DFT results

We ran hybrid DFT (HSE06) on the monoclinic Sc2InN3(010) surface (C2/c, monoclinic) (4.8 Å film) and found that its surface ionization energy is 4.38 eV.
When BaF2 (110) [Fm-3m] grown on Ta3N5 (001) [Cmcm] is calculated with r²SCAN+rVV10 with HSE06 band edges, the valence offset (film less substrate) is -5.18 eV and the conduction offset (film less substrate) is 1.42 eV.
When C11H15N3O3S (P-1) is calculated with r²SCAN+rVV10 shifted to the HSE06 gap, the refractive index at long wavelengths is 1.78, the electronic permittivity is 3.17, the refractive index at 589 nm is 1.83, the birefringence at long wavelengths is 0.333, the birefringence at 589 nm is 0.405 and the Abbe number is 19.
We ran r²SCAN+rVV10 on Fm-3m VN(100) on Pm-3m ScPd3(100) and found that its work of separation is 2.79 J/m², its shortest distance across is 2.11 Å and its contact potential is -0.36 eV.
When tetragonal Pd6AuAl (I41/amd, tetragonal) is calculated with DFT (r2SCAN), the net moment is 0.00 μB/atom.
When monoclinic Ru8Si (C2/m, monoclinic) is calculated with DFT (r2SCAN), the volume is 13.5 Å³/atom.
We ran r²SCAN+U on monoclinic Am2Ti3O8 (C2/m, monoclinic) and found that its net moment is 1.08 μB/atom.
We ran r²SCAN+rVV10 on orthorhombic C15H14N2 (Fdd2, orthorhombic) and found that its mean Bader charge (C) is 0.12 e, its mean Bader charge (H) is 0.06 e and its mean Bader charge (N) is -1.29 e.
When tetragonal YSnS (P4/nmm, tetragonal) is calculated with DFT (r2SCAN), the unscreened plasma energy of free electrons is 5.41 eV, the least unscreened plasma energy over polarisations is 1.87 eV, the lowest plasmon is 16.30 eV, the sunlight absorbed by an opaque piece is 48 % and the width of hyperbolic range is 0.74 eV.
When an iodine-on-tellurium substitution (site 1 of 4) in hexagonal WTiMo2Te8 (P-6m2, hexagonal) (1 in 24) is calculated with rVV10, the density of states within about 0.4 eV of the Fermi level is 0.425 states/eV per atom.
When boehmite (aluminium oxyhydroxide) (Cmc21, orthorhombic) is calculated with r²SCAN+rVV10 (remark: without LO-TO splitting), the top optical phonon is 3302 cm-1. In experiments on it, the highest zone-centre phonon is 3290 cm⁻¹ (boehmite, orthorhombic, powder, 300 K, FTIR).
We ran r²SCAN + spin-orbit coupling on orthorhombic lanthanum tantalum oxynitride (Fmmm, orthorhombic) and found that its valence spin splitting is 0.00 meV, its valence spin splitting coefficient α is 0.00 eV Å, its conduction spin splitting is 0.00 meV and its conduction spin splitting coefficient α is 0.00 eV Å.
When ZrCdAl2 (P4/mmm) (on the lattice of ZrGaAl2) is calculated with DFT (PBEsol), the elastic Debye temperature is 476.4 K.
We ran DFT (r2SCAN) on monoclinic Cu4Zn (C2/m, monoclinic) and found that its energy of formation is -0.05 eV/atom.
When Ta2V3Mo (R-3m) is calculated with DFT (r2SCAN), the unscreened plasma energy of free electrons is 3.36 eV, the least unscreened plasma energy over polarisations is 3.11 eV, the lowest plasmon is 21.22 eV, the sunlight absorbed by an opaque piece is 39 %, the daylight through a 10 nm film is 11 % and the width of hyperbolic range is 0.00 eV.
We ran r²SCAN + spin-orbit coupling on electrons in Sr3Mg2Cu2Sb4 (P-3m1) (remark: The undoped crystal's own electrons and holes change the coefficient by 10 μV/K or more up to 10¹⁹ per cm³ at 600 K and up to 10²⁰ at 900 K, and the second set's often at heavier doping and lower temperature too. Those values, of which some even have their sign reversed, hang on the gap, and on giving electrons and holes the same relaxation time. r2SCAN usually makes a gap too narrow. HSE06 gives these bands a gap of 0.60 eV) and found that its highest power factor over relaxation time (300 K) is 13 ×10¹⁰ W/(m K² s), its highest power factor over relaxation time (600 K) is 37 ×10¹⁰ W/(m K² s) and its highest power factor over relaxation time (900 K) is 66 ×10¹⁰ W/(m K² s).